According to r²SCAN0, Eu2O2(SO4) (C2/c) has a calculated minimum direct energy gap of 4.42 eV.
According to G₀W₀@HSE06, LuLa3Se6 (Pnnm) (r2SCAN+rVV10 optimized structure) has a calculated minimum direct energy gap of 1.40 eV. Measurements on it find a band gap of 1.26 eV (powder, diffuse reflectance).
At the r²SCAN+rVV10 level, Cd2MgSe2S (Cmc21) shows a calculated minimum direct energy gap of 1.96 eV.
According to r²SCAN+rVV10, aluminum selenide (P2/m) has a calculated minimum direct energy gap of 1.94 eV. When Al2Se3 (wurtzite, P63mc) is measured, the band gap is 3.1 eV (298 K).
According to r²SCAN+U, RhNiY2O6 (C2/m) has a calculated minimum direct energy gap of 0.33 eV.
According to r²SCAN+rVV10, LiSeBr4 (P-1) has a calculated minimum direct energy gap of 0.41 eV.
According to HSE06, KMo(SO4)2 (P-3) has a calculated minimum direct energy gap of 4.79 eV.
According to HSE06, SrCsBr2Cl (P4/mmm) has a calculated minimum direct energy gap of 5.86 eV and a calculated electronic band gap Eg with SOC included of 5.54 eV.
According to HSE06, Pu2BiNa3Te6 (C2/m) has a calculated minimum direct energy gap of 1.95 eV.
According to HSE06, RhRbTe2 (P63/mmc) has a calculated minimum direct energy gap of 1.36 eV and a calculated electronic band gap Eg with SOC included of 0.66 eV.
According to HSE06, Pd2OF2 (I41/amd) has a calculated minimum direct energy gap of 2.92 eV and a calculated electronic band gap Eg with SOC included of 2.89 eV.
At the HSE06 level, Bi2ZnBa2 (Ibam) shows a calculated minimum direct energy gap of 0.82 eV and a calculated electronic band gap Eg with SOC included of 0.00 eV.
At the HSE06 level, In2Zn3O6 (P1) shows a calculated minimum direct energy gap of 2.43 eV and a calculated electronic band gap Eg with SOC included of 2.40 eV. Experiment gives In2Zn3O6 (lamellar, wurtzite-type ZnO slabs interspersed with InO3 lamella, R-3m) a band gap of 2.6 eV.
At the HSE06 level, TaScS4 (P2/m) shows a calculated minimum direct energy gap of 0.84 eV, a calculated electronic band gap Eg with SOC included of 0.69 eV and a calculated Eg^dir (with SOC) of 0.80 eV.
At the HSE06 level, Mg2BN2Cl (Pbca) shows a calculated minimum direct energy gap of 5.09 eV and a calculated electronic band gap Eg with SOC included of 5.06 eV.
At the HSE06 level, FeCdTlCl5 (C2/c) shows a calculated minimum direct energy gap of 3.67 eV and a calculated electronic band gap Eg with SOC included of 3.64 eV.